Calculated properties

With r²SCAN, we obtain for Gd2Te4O11 in C2/c, no. 15 a separation of the two highest valence bands in the VBM spin channel of 0.15 eV.
With r2SCAN+rVV10 with HSE06 band edges, we obtain for tin at the antimony position in Ca5Al2Sb6 in Pbam, no. 55 (Wyckoff position 4h (0.02, 0.4, 0.5)) an unpaired electron number in the q = 0 state of 1 and an unpaired electron number in the q = -1 state of 0.00.
With r²SCAN, we obtain for Li2CeUS4 in P2/m, no. 10 a DOS at the Fermi level (SOC included) of 0.11 per eV per atom.
Calculations on FrFeS2 in C2/c, no. 15 with r2SCAN+rVV10 yield an effective hole mass along a direction tilted 9° from the c axis of 0.81 m₀, a hole effective mass along b of 1.9 m₀ and an effective mass of holes at 9° to the bc-plane normal of 5.1 m₀.
With r²SCAN, we obtain for CaYCuTeS2 in Cmcm, no. 63 a specific heat cv at 298 K of 0.367 kJ/(kg K).
In the lab, Ni0.5Pt0.5 (alloy, Fm-3m) shows a saturation moment per atom of 0.22 μB (average moment per atom). With r²SCAN, we obtain for NiPt in Cmmm, no. 65 a magnetic moment of 0.6 μB/atom.
Calculations on YAgOSe in R-3m with GGA-PBEsol (remark: doubtful) yield a ⟨ε∞⟩ of 7.364 and an isotropically averaged refractive index n(λ → ∞) of 2.714.
With DFT-LDA, we obtain for C7H8S in P21, no. 4 (biaxially strained by +1.2% in the (010) plane) a hole conductivity effective mass (directional harmonic mean) of 5.080 m₀.
Calculations on ordered In0.5Al0.5P0.75As0.25 in R3m, no. 160 (biaxially strained by -1.5% in the (0001) plane) with optB86b-vdW yield a calculated minimum direct energy gap of 0.683 eV.
Calculations on NbTa2W5 in Pm, no. 6 with r2SCAN+SOC (remark: doubtful: it includes the strain energy of another functional's geometry) yield a ΔEf of -0.1 eV per atom.
With HSEsol, we obtain for Zn2PCl in I-42d, no. 122 an average volume per atom of 22 Å³/atom.
Calculations on MgAl2SiAs4 in I-4, no. 82 with HSE yield a calculated VBM–CBM gap of 1.8 eV.